When Hg2Na2CsF7 (#139) is calculated with HSE06, the calculated least direct gap is 4.65 eV, the calculated band gap with spin-orbit coupling is 2.67 eV and the calculated least direct gap with spin-orbit coupling is 4.52 eV.

We ran HSE06 on FeKCs2OF5 (#107) and found that its calculated least direct gap is 3.66 eV.

We ran r2SCAN+U on CeLaNa2F8 (#119) and found that its calculated least direct gap is 1.98 eV.

When Au3BO4 (C2) is calculated with HSE06, the calculated least direct gap is 1.96 eV.

We ran HSE06 on C20H16N4O16Pr2 (#2) (remark: 4f levels left out) and found that its calculated least direct gap is 4.40 eV.

When Ta3GaO9 (#15) is calculated with HSE06, the calculated least direct gap is 5.56 eV, the density is 5.82 g/cm³ and the energy above competing phases is 183 meV/atom.

When ScFeF5 (#14) is calculated with HSE06, the calculated least direct gap is 4.34 eV.

When C6H16Ag2Br4N2 (#14) is calculated with HSE06, the calculated least direct gap is 4.07 eV and the calculated band gap with spin-orbit coupling is 4.04 eV.

When Li3SbO6H6F2 (#166) is calculated with HSE06, the calculated least direct gap is 5.91 eV.

We ran HSE06 on Cu2Ca3O4Br2 (#139) and found that its calculated least direct gap is 3.56 eV.

We ran HSE06 on EuCa2BaSb2O (#107) and found that its calculated least direct gap is 0.76 eV.

When V4TlO10 (#2) is calculated with HSE06, the calculated least direct gap is 1.78 eV and the calculated band gap with spin-orbit coupling is 1.69 eV.

When SnCd2Te3 (#160) is calculated with r2SCAN, the calculated least direct gap is 1.20 eV.

When KCrP2O7 (P21/c) is calculated with r2SCAN+U, the calculated least direct gap is 3.70 eV.

When LiAgI2 (P3m1) is calculated with HSE06, the calculated least direct gap is 3.32 eV.

In the lab, Ga2CdO4 (Fd-3m) shows a band gap of 3.5 eV (powder, diffuse reflectance). We ran HSE06 on Ga2CdO4 spinel and found that its calculated least direct gap is 3.50 eV.

When LiNpO2(PO4) (P-1) is calculated with HSE06, the calculated least direct gap is 3.80 eV.

We ran HSE06 on Hg5At2 (C2/m) and found that its calculated least direct gap is 0.79 eV, its calculated band gap with spin-orbit coupling is 0.21 eV and its calculated least direct gap with spin-orbit coupling is 0.55 eV.

We ran HSE06 on IrPb3O7 (#63) and found that its calculated least direct gap is 0.72 eV.

We ran HSE06 on IrCdKCl6 (#149) and found that its calculated least direct gap is 3.80 eV, its calculated band gap with spin-orbit coupling is 3.62 eV and its calculated least direct gap with spin-orbit coupling is 3.62 eV.

When In4MnCdS8 (#81) is calculated with HSE06, the calculated least direct gap is 2.58 eV.

We ran HSE06 on Al2GeS (#122) and found that its calculated least direct gap is 2.13 eV, its density is 3.00 g/cm³ and its energy above competing phases is 47 meV/atom.

We ran HSE06 on TiSc3Rb3Se8 (#166) and found that its calculated least direct gap is 1.49 eV, its calculated band gap with spin-orbit coupling is 1.33 eV and its calculated least direct gap with spin-orbit coupling is 1.33 eV.

We ran r2SCAN+rVV10 on C12H7FO3 (#2) and found that its calculated least direct gap is 3.02 eV.

When BaGeF6 (#166) is calculated with HSE06, the calculated least direct gap is 8.80 eV and the calculated band gap with spin-orbit coupling is 8.64 eV.

In experiments on Cu3KS2 (C2/m), the band gap is 1.46 eV (powder, UV-vis absorption). When Cu3KS2 (#12) is calculated with r2SCAN, the calculated least direct gap is 0.85 eV.

When GaAl4P5 (Imm2) is calculated with HSE06, the calculated least direct gap is 2.31 eV and the calculated band gap with spin-orbit coupling is 2.25 eV.

When C10H16B2Cl6P2 (#36) is calculated with HSE06, the calculated least direct gap is 5.16 eV and the calculated band gap with spin-orbit coupling is 5.16 eV.

We ran HSE06 on ZnBaAsO (#164) and found that its calculated least direct gap is 0.33 eV, its calculated band gap with spin-orbit coupling is 0.23 eV and its calculated least direct gap with spin-orbit coupling is 0.23 eV.

When Ac2MgO4 (I4/mmm) is calculated with HSE06, the calculated least direct gap is 3.87 eV, the density is 8.06 g/cm³ and the energy above competing phases is 148 meV/atom.

We ran GW (G0W0@r2SCAN) on CsSbO5H4 (#2) and found that its calculated least direct gap is 6.78 eV, its quasiparticle weight at valence top is 0.78, its quasiparticle weight at conduction bottom is 0.85, its calculated band gap with spin-orbit coupling is 6.74 eV and its calculated least direct gap with spin-orbit coupling is 6.79 eV.

We ran HSE06 on AlFeCoO4 (#91) and found that its calculated least direct gap is 3.22 eV.